Formula	Symmetry	System	Theory	Calculated band gap [eV]	measured
Ta3As2O10F	C2	-	HSE06 hybrid DFT	4.0	-
rock-salt SrSe	Fm-3m, no. 225	(001)-plane biaxial strain: -2.4%	optB88-vdW	2.1	unstrained SrSe (Fm-3m): band gap = 3.81 eV (single crystal, optical spectra)